Computed values

crystal & space group & case & functional & remark & result & expt. \\
\hline
YBCS & Immm, #71 & - & r2SCAN & - & incompressibility 128 GPa & - \\
Ba4Sb2O & I4mm, #107 & - & r2SCAN & - & average electron effective mass 0.27 m_e & - \\
φ-AgIn2 & I4/mcm & - & PBE & - & total magnetic moment per atom 0.0 μ_B/atom & - \\
double perovskite Sr2CoTeO6 & - & - & PBE+U & - & largest on-site spin moment 2.710 μ_B & ordered moment = 2.15 μB (for Co, at 2.9 K, by neutron diffraction, on a powder) \\
Rb6Te2Se & Immm & - & LDA & doubtful: it includes the strain energy of another functional's geometry & formation enthalpy -1.0 eV per atom & - \\
KTaO3 & Pm-3m, #221 & 2 GPa & LDA & - & volume per atom 12 Å³ per atom & KTaO3 (Pm-3m) at ambient pressure: volume = 12.69 Å³/atom (298 K, diffraction) \\
Er2AuCl7 & C2, #5 & - & HSE06 & 4f levels left out & computed lowest direct bandgap 4.90 eV & - \\
Fr2AgTaS4 & Fddd, #70 & - & r²SCAN+rVV10 & - & volume per atom 33 Å³ per atom & - \\
HfNbN2 & P-6m2, #187 & - & r2SCAN & without LO-TO splitting & highest Γ-point phonon frequency 642 1/cm & - \\
Pr2CoCrO6 & P21/c, #14 & - & r2SCAN & 4f moments left out & maximum local moment m_max 2.35 μ_B; magnetisation μ0M 0.31 T; min(E_non-FM) − EFM 26 meV per magnetic atom & - \\
rock-salt NiO & - & (110) face, 7.2 Å thick film & rev-vdW-DF2 & doubtful & density of states within about 0.2 eV of the Fermi energy 0.970 states/eV per atom & - \\
HfTa2C3 & P-3m1 & - & PBEsol & - & incompressibility 312 GPa & - \\
rutile SnO2 & - & biaxial ε∥ = +3%, (001) plane & PET-OMat-S (machine-learned potential) & - & lattice thermal conductivity at room temperature, averaged over x, y and z 28.39 W/m-K; in-plane (⊥ c) lattice thermal conductivity at room temperature 19.33 W/m-K; c-axis lattice thermal conductivity at room temperature 46.51 W/m-K; mean κ_lat of the monoisotopic crystal at room temperature 29.73 W/m-K & unstrained SnO2 (P42/mnm): thermal conductivity = 0.29 W/(cm K), thermal conductivity = 98 W/(m K) (along c, 300 K); unstrained SnO2 (rutile, P42/mnm): thermal conductivity = 55 W/(m K) (in the basal plane) \\
HfZr2NbN4 & I-4m2, #119 & - & r2SCAN & - & incompressibility 280 GPa & - \\
TaNbC2 & P-3m1 & - & PET-OMAD-S (machine-learned potential) & without LO-TO splitting & highest Γ-point phonon frequency 657 1/cm & - \\
antiperovskite Li3OBr & - & - & PBE & - & total magnetic moment per atom 0.0 μ_B/atom & - \\
RbNaS3 & Cmc21, #36 & - & r²SCAN+rVV10 & - & theoretical density 2.52 g/cm^3; energy relative to the most stable decomposition products 22 meV/atom; cohesive energy (E_coh) 3.12 eV per atom & - \\
LaNiAsN & P-6m2, #187 & - & r2SCAN & - & volume per atom 16 Å³ per atom & - \\
Ti2AlB6 & R-3m & - & PET-OMAD-S (machine-learned potential) & - & Hill shear modulus 204.7 GPa; modulus of elasticity (Hill average) 472.8 GPa; highest phonon frequency at q = 0 for the cell used in the calculation 944.6 1/cm; energy of mixing ΔE_mix (reference states: TiB2 and AlB2, both in space group P6/mmm) 11.80 meV/atom; νH 0.155; vL (polycrystal) 11.03 km/s & - \\
Li3Ag9Au4Te8 & C2 & - & HSE06 & - & computed lowest direct bandgap 0.74 eV; computed band-gap energy (incl. SOC) 0.64 eV & - \\
Gd(OH)3 & R3c, #161 & - & r²SCAN+rVV10 & - & formation enthalpy -2.0 eV per atom & - \\
TiMoSn & Cmcm, #63 & - & r2SCAN & - & volume per atom 18 Å³ per atom & - \\
VNbC2 & P4/mmm, #123 & - & PBE & - & volume per atom 10 Å³ per atom & - \\
spinel Li2MoO4 & - & - & PBEsol & - & Hill shear modulus 38.44 GPa; modulus of elasticity (Hill average) 97.87 GPa; elastic stiffness c11 107.2 GPa; elastic stiffness c12 54.14 GPa; elastic stiffness c44 49.26 GPa & - \\
rock-salt HfN & - & -0.8% axial strain in the [110] direction & r2SCAN & - & lowest q = 0 optical phonon frequency ν_opt (minus sign if imaginary) 490.1 1/cm & - \\
CuAu-ordered Ga0.5Al0.5N & P-4m2, #115 & biaxial ε∥ = +2.4%, (001) plane & PBEsol & - & Hill shear modulus 108.9 GPa; modulus of elasticity (Hill average) 271.5 GPa; elastic stiffness c11 355.9 GPa; elastic stiffness c12 48.02 GPa; elastic stiffness c13 143.6 GPa & - \\
UAu3Si & I4mm, #107 & - & PBE & - & volume per atom 20 Å³ per atom & - \\
spinel CdAl2O4 & - & - & PBE & - & formation enthalpy -2.4 eV per atom & formation enthalpy = -1917 kJ/mol, or -2.838 eV/atom (298 K, Kubaschewski's thermochemical tables) \\
ordered Ge0.875Si0.125AsSe & Fdd2, #43 & - & r²SCAN+rVV10 & - & static k value 11 & - \\
ZrSi2N4 & Imma, #74 & - & PBE & - & theoretical density 4.67 g/cm^3; energy relative to the most stable decomposition products 459 meV/atom; cohesive energy (E_coh) 5.97 eV per atom & - \\
hexagonal Li3P & - & ε_biax = +1.5% in the (11-20) plane, all other strains zero & r2SCAN & - & average electron effective mass 0.31 m_e & - \\
2H-SnS2 & P-3m1 & +1% biaxial strain in the (0001) plane, other dimensions held & LDA & without LO-TO splitting & highest Γ-point phonon frequency 330 1/cm & unstrained SnS2 (P-3m1): highest zone-centre phonon = 339 cm⁻¹ (single crystal, room-temperature far-infrared reflectivity) \\